DFT (r2SCAN) run on copper (space group Fm3̄m, #225) finished: formation energy = 0.00 eV atom⁻¹
DFT (r2SCAN) run on SrSbO2Cl (space group Cmcm) finished: electronic dielectric permittivity εel (r2SCAN meta-GGA) = 3.87
PW91 run on TiCoIr2 (space group P4mm) (remark: doubtful: it includes the strain energy of another functional's geometry) finished: formation energy = -0.22 eV atom⁻¹
DFT (r2SCAN) run on Al₂B₃NO₆ (space group R3m, #160) finished: net magnetization = 0.00 μB/atom
VASP (PBEsol with hybrid band edges) run on titanium-doped MoTe₂ with a dopant concentration of 10^16.6 cm⁻³, annealed at 600 °C after growth at 720 °C, an anion share of 1 and a hydrogen partial pressure of 10^−4 bar finished: common logarithm of the solubility per cubic centimeter = 19.20, chemical-potential supersaturation = -0.655 eV
rev-vdW-DF2 run on BiSbTe3 (space group R3m) finished: net magnetization = 0.00 μB/atom
DFT (r2SCAN) run on Sr2Bi2O2Se3 (space group C2/m) finished: electronic dielectric permittivity εel (r2SCAN meta-GGA) = 8.42
DFT (PBEsol) run on zincblende aluminum arsenide (space group F4̄3m, #216) finished: V/N = 22.9 Å^3/atom; vs experiment: volume 22.67 Å³/atom (diffraction)
r2SCAN0 run on F₆InSc (space group R3̄, #148) finished: net magnetization = 0.00 μB/atom
rev-vdW-DF2 run on PdPtTe2 (space group R3m), As substituting for Te (next to 3 Pt), 25% As finished: a = 3.940 Å, ⟨d⟩ from the doped site to its 3 NNs = 2.455 Å, ΔV_atom/V_atom = -4.392 %
r2SCAN+U run on vanadium(II) fluoride (space group I4₁/amd, #141) finished: volumetric mass density = 3.20 g/cm^3, formation energy with respect to competing phases = 122 meV atom⁻¹; vs experiment: VF2 (tetragonal, P42/mnm): density 3960 kg/m³
r2SCAN+rVV10 run on SrCu2Si2 (space group I4/mmm) finished: volumetric mass density = 5.27 g/cm^3, atomization energy per atom = 4.36 eV atom⁻¹, DOS at the Fermi level = 0.30 per eV per atom